{"compound": "monoclinic NaInGe2Cl6", "space_group": "C2/c", "method": "r2SCAN+rVV10", "average volume per atom [Å³ per atom]": 28.1}
{"compound": "monoclinic PbZnInBr5", "space_group": "C2/c", "method": "r2SCAN+rVV10", "Pb 6s electron count per atom (filled states)": 2.0, "occupied Pb 6s band centre relative to the VBM [eV]": -6.67, "Pb 6p electron count per atom (filled states)": 1.4, "Zn 3d electron count per atom (filled states)": 10, "occupied Zn 3d band centre relative to the VBM [eV]": -6.13, "In 5s electron count per atom (filled states)": 2.0}
{"compound": "tetragonal Pd7AuTe2", "space_group": "I4/mmm", "method": "r2SCAN", "EFG V_zz (Te) [×10²¹ V/m²]": -4.46, "EFG asymmetry parameter η at the Te site": 0.00}
{"compound": "MoS2(0001) (P6_3/mmc) covered by MgPd(110) (Pm-3m)", "method": "r2SCAN+rVV10", "remark": "this method failed a lab check: work of separation", "work of separation per unit area [J/m^2]": 0.91}
{"compound": "Y2RhPt3Si4", "space_group": "P-4m2", "method": "r2SCAN", "bare intraband plasma frequency ħω_p [eV]": 4.39, "unscreened plasma energy (minimum over polarisation directions) [eV]": 3.70, "energy of the lowest-lying plasmon [eV]": 18.86, "quasi-static Q_LSPR (−ε_1/ε_2) at 633 nm": 0.04, "solar absorptance α_s (opaque) [%]": 47, "daylight transmittance of a 10 nm film [%]": 34}
{"compound": "monoclinic Li3La2CeS6", "space_group": "C2/m", "method": "r2SCAN", "m_e* (⊥ ab) [m0]": 0.60, "effective electron mass in the a direction [m0]": 0.76, "m_e* along b [m0]": 0.76}
{"compound": "orthorhombic SrLaAgSe3", "space_group": "Cmcm", "method": "r2SCAN+rVV10", "splitting of the top two valence bands [eV]": 0.00}
{"compound": "tetragonal MgAs2", "space_group": "I4_122", "system": "arsenic-site tellurium (Te_As)", "method": "r2SCAN with HSE06 band edges", "trap level E_t − E_v (+/0) [eV]": 1.36, "trap depth E_c − E_t (+/0) [eV]": 0.13}
{"compound": "hexagonal Y8IrIn3", "space_group": "P6_3mc", "method": "r2SCAN", "bulk elastic modulus [GPa]": 57}
{"compound": "(10-11) hexagonal LaCrGe3 surface", "space_group": "P6_3/mmc", "system": "Ge-terminated, with La beneath and, on the other side, terminated by 2 Ge, with Cr beneath", "method": "r2SCAN", "mean surface energy γ [J/m^2]": 1.11, "average of the principal surface stresses (mean of both faces, tension positive) [N/m]": 1.0}
{"compound": "tetragonal HfMoO4", "space_group": "P4/mmm", "method": "r2SCAN+U", "density ρ [g cm⁻³]": 8.98, "decomposition energy (negative if stable) [meV atom⁻¹]": 52}
{"compound": "monoclinic Gd4PtSi3", "space_group": "Pm", "method": "r2SCAN", "calculated E_g (with SOC) [eV]": 0.00}
{"compound": "orthorhombic Ba2InAsSe5", "space_group": "Cmc2_1", "method": "r2SCAN+rVV10 shifted to the HSE06 gap", "refractive index n_a at 589 nm": 3.66, "index of refraction along b at a wavelength of 589 nm": 2.89, "refractive index along the c axis at 589 nm": 3.35}
{"compound": "tetragonal HfZrPt12In2", "space_group": "I4/mmm", "method": "r2SCAN", "density of states within about 0.4 eV of the Fermi energy [states/eV per atom]": 0.466, "shear modulus (VRH average) [GPa]": 85.43, "modulus of elasticity (Hill average) [GPa]": 228.0, "elastic modulus C11 [GPa]": 358.2, "elastic modulus C12 [GPa]": 141.7, "elastic modulus C13 [GPa]": 187.8}
{"compound": "rhombohedral CsNa2GaF6", "space_group": "R3", "method": "r2SCAN", "mean Cs Bader volume [Å3]": 33.7, "mean Na Bader volume [Å3]": 8.7, "mean Ga Bader volume [Å3]": 6.6, "mean F Bader volume [Å3]": 16.2}
{"compound": "hexagonal Ba3Te2O9", "space_group": "P6_3/mmc", "system": "barium-site potassium (K_Ba), 4f (1/3, 2/3, z) with z = 0.56", "method": "r2SCAN with HSE06 band edges", "remark": "further charges may be stable", "E_ZPL (electron capture, initial charge 0) [eV]": 3.64, "reorganisation energy λ for electron capture by a centre of charge 0 [eV]": 1.23, "⟨ħω⟩ (e⁻ capture, initial q = 0) [meV]": 53, "Huang–Rhys factor (lower bound) for electron capture in the 0 charge state": 23.0, "classical electron capture barrier for charge state 0 [eV]": 1.18, "emission peak energy for radiative electron capture in charge state 0 [eV]": 2.41}
{"compound": "LiNbO3-type zinc metastannate", "space_group": "R3c", "method": "PBEsol", "bulk elastic modulus [GPa]": 186}
{"compound": "monoclinic GdMoO4F", "space_group": "P2_1/c", "method": "r2SCAN+U", "remark": "without scattering by spins", "lattice thermal conductivity along the a axis at 300 K from the Boltzmann transport equation with r2SCAN+U [W m⁻¹ K⁻¹]": 2.10, "b-axis lattice thermal conductivity κ_l at T = 300 K from Boltzmann transport theory at the r²SCAN+U level [W m⁻¹ K⁻¹]": 1.86, "phonon thermal conductivity in the c direction at 300 K from the BTE with r2SCAN+U force constants [W m⁻¹ K⁻¹]": 2.45, "r2SCAN+U Boltzmann-transport lattice thermal conductivity κ_l along the highest-κ direction at 300 K [W m⁻¹ K⁻¹]": 2.45, "average lattice thermal conductivity of the isotopically pure crystal at 300 K (BTE, r2SCAN+U) [W m⁻¹ K⁻¹]": 2.12}
{"compound": "rhombohedral Nb2CoAl3", "space_group": "R-3m", "method": "r2SCAN", "average energy of a set of vacancies [eV]": 2.60}
{"compound": "Ba2CaCu2CdO6", "space_group": "P4/mmm", "method": "r2SCAN", "E_f [eV per atom]": -1.91}
{"compound": "hexagonal Ca3As2P", "space_group": "P-62m", "system": "+1.5% [0001] uniaxial strain", "method": "SevenNet-0 (machine-learned potential)", "remark": "without LO-TO splitting", "top zone-centre optical mode [1/cm]": 378}
{"compound": "Rb2Te2O7", "space_group": "Pbam", "method": "r2SCAN", "c-axis hole effective mass [m0]": 1.2, "hole mass along the a-axis [m0]": 3.8}
{"compound": "I-42m Cu2HgSiTe4(110) on I41/amd CaCrO4(101)", "method": "r2SCAN+rVV10", "work of separation per unit area [J/m^2]": 0.372, "minimum atom–atom distance between film and substrate [Å]": 1.96, "interfacial dipole [eV]": 1.43}
{"compound": "cubic Y2PdAl", "space_group": "Fm-3m", "method": "r2SCAN", "shortest Y–Al bond length [Å]": 3.10, "shortest Y–Pd bond length [Å]": 3.10}
{"compound": "orthorhombic Pr3MoO7", "space_group": "P2_12_12_1", "method": "r2SCAN+U", "AFM transition temperature T_N with 4f local moments omitted [K]": 16, "mean-field ordering temperature excluding 4f moments [K]": 64, "Curie-Weiss temperature Θ_CW (4f moments not included) [K]": -58, "spin-wave bandwidth [meV]": 34, "maximum spin-wave velocity [km/s]": 19, "slowest spin-wave velocity v_sw [km/s]": 3.6}
{"compound": "tetragonal TiVGa", "space_group": "P4/nmm", "method": "r2SCAN", "density of states at the Fermi level [per eV per atom]": 0.65}
{"compound": "K2ZrRe2N6", "space_group": "C2/m", "method": "r2SCAN", "electron m* at 10° relative to the c axis [m0]": 0.44, "m_e* along b [m0]": 0.46, "CB effective mass m_e* at 10° from the a* direction [m0]": 1.1}
{"compound": "CuGa6Sb7Te8Cl24", "space_group": "P-1", "method": "r2SCAN+rVV10 shifted to the HSE06 gap", "calculated energy difference ΔE (absorption onset minus band gap) [eV]": 0.06, "direct absorption edge (α = 10 μm⁻¹) [eV]": 2.32, "coefficient of direct absorption for 589 nm light [per μm]": 0.40, "ideal solar conversion efficiency of a 0.5 micron thick PV cell without phonon-assisted absorption [%]": 18.6}
{"compound": "HoPt2", "space_group": "Fd-3m", "method": "optB88-vdW", "average volume per atom [Å³ per atom]": 18.8, "expt.": "volume = 18.19 Å³/atom (diffraction)"}
{"compound": "Ba4In5", "space_group": "P63/mmc", "method": "r2SCAN", "ρλ product along the least favorable axis [×10⁻¹⁶ Ω m²]": 78.4, "degree of spin polarization of the current [%]": 15}
{"compound": "monoclinic Ca3Au8Ga3", "space_group": "C2/m", "method": "r2SCAN", "bulk elastic modulus [GPa]": 88}
{"compound": "tetragonal FeZn2Al", "space_group": "I4/mmm", "method": "r2SCAN", "absorption cross section per unit volume of a small sphere in water from 400 to 700 nm [μm²/μm³]": 7.9, "absorption cross section per unit volume of a small sphere in water from 700 to 1350 nm [μm²/μm³]": 3.5}